{"compound": "ScAl3C3", "space_group": "R-3m", "lab value": "ScAl3C3 (P63/mmc): volume = 11.68 Å³/atom (diffraction)", "method": "r²SCAN+rVV10", "volume [Å³/atom]": 12}
{"compound": "CsCuS4", "space_group": "C2/c, monoclinic", "lab value": "CsCuS4 (P212121): volume = 25.62 Å³/atom (diffraction)", "method": "r²SCAN", "volume [Å³/atom]": 28}
{"compound": "Hf2TiNbN4", "space_group": "I-4m2", "method": "RPBE", "volume [Å³/atom]": 11}
{"compound": "BeSc", "space_group": "Pm-3m, cubic", "method": "r²SCAN", "volume [Å³/atom]": 16}
{"compound": "CuSi13Tc7", "space_group": "Cc, monoclinic", "method": "r²SCAN", "volume [Å³/atom]": 14}
{"compound": "PbSbTe", "space_group": "P-3m1, trigonal", "method": "r²SCAN", "volume [Å³/atom]": 36}
{"compound": "Co2NiP", "space_group": "I-4, tetragonal", "method": "r²SCAN", "volume [Å³/atom]": 11}
{"compound": "LuRu2", "space_group": "Fd-3m, cubic", "method": "r²SCAN", "volume [Å³/atom]": 17}